TiTaRu2 (P4/mmm) / DFT (PBEsol) / atomic volume 15 A^3/atom
LiCoAl2 (Fm-3m) / DFT (PBEsol) / atomic volume 12 A^3/atom
LiAuS (Fddd) / HSE06+D3 / atomic volume 18 A^3/atom [expt.: volume = 18.69 Å³/atom (153 K, diffraction)]
TaBe2B2 (I4/mmm) / DFT (r2SCAN) / atomic volume 9 A^3/atom
ordered Hf0.5Zr0.5O2 (P-4m2) / DFT (r2SCAN) / atomic volume 11 A^3/atom
Tl3Mo2Cl9 (R3m) / r2SCAN+U / atomic volume 28 A^3/atom
InGaN2 (R-3m), +1% uniaxial strain along [0001] / SevenNet-l3i5 (machine-learned potential) / atomic volume 11 A^3/atom
Nb2Pt3Sn3 (R3m) / DFT (r2SCAN) / atomic volume 21 A^3/atom
RaAuH2 (P4/mbm) / DFT (r2SCAN) / atomic volume 19 A^3/atom
CoI2 (cobalt iodide) (R-3m) / r2SCAN+rVV10 / atomic volume 31 A^3/atom
InCu2Sb (P-6m2) / DFT (r2SCAN) / atomic volume 19 A^3/atom
PbPd2Te6 (P-3m1) / DFT (r2SCAN) / atomic volume 27 A^3/atom
LaBi3O4Cl4 (Amm2) / hybrid DFT (HSE06) / atomic volume 19 A^3/atom
K2OsNbO6 (P4/mmm) / DFT (r2SCAN) / atomic volume 12 A^3/atom
RbPd2Sb2 (I4/mmm) / DFT (r2SCAN) / atomic volume 28 A^3/atom
LuMnCo4 (P63mc) / DFT (r2SCAN) / atomic volume 13 A^3/atom
Cd2Nb2O7 (cadmium pyroniobate) (Ima2) / DFT (r2SCAN) / atomic volume 13 A^3/atom [expt.: Cd2Nb2O7 (Fd-3m): volume = 12.67 Å³/atom (diffraction)]
RbNaHfO3 (Cmcm) / r2SCAN+rVV10 / atomic volume 16 A^3/atom
AgInTe2 (silver indium telluride) (Pna21) / r2SCAN+rVV10 / atomic volume 33 A^3/atom [expt.: AgInTe2 (I-42d): volume = 33.02 Å³/atom (diffraction)]
AlBNP (P3m1), -1% [1-100] uniaxial strain / PET-MAD-S 1.6+D3(BJ) (machine-learned potential) / atomic volume 11 A^3/atom
PtNiSi2 (P4mm), +3% [100] uniaxial strain / PET-OMat-S (machine-learned potential) / atomic volume 13 A^3/atom
rock-salt neodymium monoselenide / DFT (PBE) / atomic volume 27 A^3/atom [expt.: volume = 25.40 Å³/atom (diffraction)]
tiemannite (mercury selenide), external pressure of 2 GPa / PBE+D4 / atomic volume 29 A^3/atom [expt.: HgSe (F-43m) at ambient pressure: volume = 28.07 Å³/atom (diffraction)]
α-rubidium azide / r2SCAN+rVV10 / atomic volume 18 A^3/atom